{"compound": "Ti2FeRu", "space_group": "P4/mmm", "method": "r²SCAN", "bulk modulus [GPa]": 183}
{"compound": "V4Se5S3", "space_group": "Cm, No. 8", "method": "rVV10", "bulk modulus [GPa]": 37}
{"compound": "BaCrO4", "space_group": "Pnma, No. 62", "method": "LAK", "bulk modulus [GPa]": 58, "experiment": "bulk modulus = 53 GPa (high-pressure X-ray diffraction in methanol-ethanol)"}
{"compound": "Li4CdN2", "space_group": "R-3m, No. 166", "method": "PBEsol", "bulk modulus [GPa]": 66}
{"compound": "Hg2TeBr3", "space_group": "P2_1/c, No. 14", "method": "r2SCAN+rVV10", "bulk modulus [GPa]": 21}
{"compound": "NiAu2Zn3", "space_group": "P4/mmm, No. 123", "method": "r²SCAN", "bulk modulus [GPa]": 145}
{"compound": "Sr2CaMg", "space_group": "I4/mmm, No. 139", "method": "r²SCAN", "bulk modulus [GPa]": 16}
{"compound": "CaBiGa2O6", "space_group": "R3, No. 146", "method": "r²SCAN", "bulk modulus [GPa]": 147}
{"compound": "Na2BaSi4", "space_group": "Ima2, No. 46", "method": "r²SCAN", "bulk modulus [GPa]": 29}
{"compound": "LiVS3", "space_group": "Cm, No. 8", "method": "PBEsol", "bulk modulus [GPa]": 20}
{"compound": "BaCoOS", "space_group": "Cmcm, No. 63", "method": "r²SCAN", "bulk modulus [GPa]": 68}
{"compound": "Sc8MgIr2", "space_group": "C2/m, No. 12", "method": "r²SCAN", "bulk modulus [GPa]": 65}
{"compound": "Pd2In", "space_group": "Pnma, No. 62", "method": "r²SCAN", "bulk modulus [GPa]": 146}
{"compound": "CaLa2AlO", "space_group": "P4/mmm, No. 123", "method": "r²SCAN", "bulk modulus [GPa]": 65}
{"compound": "Zr3Cu4Si2", "space_group": "P-62m", "method": "r²SCAN", "bulk modulus [GPa]": 150}
{"compound": "Ti3Mo3C4N2", "space_group": "P4mm", "method": "PET-OMAD-S (machine-learned potential)", "bulk modulus [GPa]": 281}
{"compound": "AgV2(P2O7)2", "space_group": "P-1, No. 2", "method": "r2SCAN+U", "bulk modulus [GPa]": 80}
{"compound": "PdCo2Sn4", "space_group": "C2/m", "method": "PBEsol", "bulk modulus [GPa]": 121}
{"compound": "NaNbO3", "space_group": "Pc", "method": "r²SCAN", "bulk modulus [GPa]": 109, "experiment": "NaNbO3 (Pbcm): bulk modulus = 157.5 GPa (298 K)"}
{"compound": "HfTa3Ni3Al5", "space_group": "Cm, No. 8", "method": "PBEsol", "bulk modulus [GPa]": 178}
{"compound": "Cs2RbIn6", "space_group": "P4/mmm, No. 123", "method": "r²SCAN", "bulk modulus [GPa]": 16}
{"compound": "KSn(SO4)F", "space_group": "P-1, No. 2", "method": "r²SCAN", "bulk modulus [GPa]": 20}
{"compound": "Hf3Pt3Sb4", "space_group": "I-43d, No. 220", "method": "r²SCAN", "bulk modulus [GPa]": 142}
{"compound": "MgTi4N5", "space_group": "C2/m, No. 12", "method": "r²SCAN", "bulk modulus [GPa]": 266}
{"compound": "LiCuGeSe3", "space_group": "P1", "system": "1 + 1 superlattice", "method": "PET-OMAD-S (machine-learned potential)", "bulk modulus [GPa]": 47}
{"compound": "TaTe5", "space_group": "Cmcm, No. 63", "method": "r2SCAN+rVV10", "bulk modulus [GPa]": 23}
{"compound": "TaFeIrGa", "space_group": "F-43m, No. 216", "method": "r²SCAN", "bulk modulus [GPa]": 225}
{"compound": "trigonal Se", "method": "r2SCAN+rVV10", "bulk modulus [GPa]": 20, "experiment": "bulk modulus = 9.1 GPa (hexagonal, 298 K)"}
{"compound": "HoMn12", "space_group": "I-4m2, No. 119", "method": "r²SCAN", "bulk modulus [GPa]": 68}
{"compound": "TaVPt2Al2", "space_group": "P-4m2, No. 115", "method": "MACE-MPA-0 (machine-learned potential)", "bulk modulus [GPa]": 147}
{"compound": "Ca2MgPt3Zn4", "space_group": "P-4m2, No. 115", "method": "r²SCAN", "bulk modulus [GPa]": 88}
{"compound": "Mn5Te8", "space_group": "F-43m, No. 216", "method": "r²SCAN", "bulk modulus [GPa]": 35}